YWN3 (P2_1/m) | hybrid DFT (HSE06) | calculated band gap 2.4 eV
RbCdMoF6 (Imma) | r²SCAN+U | calculated band gap 3.1 eV
ordered Cs0.5Rb1.5KBi (P3m1) | hybrid DFT (HSE06) | calculated band gap 0.4 eV
silicon disulfide (Pna2_1), (001) in-plane biaxial strain of -0.75% | TPSS | calculated band gap 3.4 eV
RbLaS2 (R-3m) | G0W0 with spin-orbit coupling | calculated band gap 4.1 eV; vs expt.: RbLaS2 (R-3m): band gap = 3.84 eV (doped, band edge in photoluminescence excitation)
ordered Rb0.5Na2.5As (Immm), (010) in-plane biaxial strain of -1% | hybrid DFT (HSE06) | calculated band gap 0.3 eV
Ag2In2GeSe6 (Cc) | hybrid DFT (HSE06) | calculated band gap 1.4 eV; vs expt.: optical gap = 1.55 eV (single crystal, 300 K)
CsBaFe2Br8 (P1) | hybrid DFT (HSE06) | calculated band gap 1.4 eV